As measured, SrPbO3 (Pnma) has a volume of 14.54 Å³/atom (diffraction). At the PBEsol level, cubic SrPbO<sub>3</sub> (space group Pm-3m) shows a volume per atom of 15 Å^3/atom.
At the r²SCAN level, tetragonal YMnRhSi<sub>2</sub> (space group I-4m2) shows a volume per atom of 16 Å^3/atom.